Table 5. First ionisation energy of some elements
Element	IE (eV)
polonium (Po)	8.42
silver (Ag)	7.58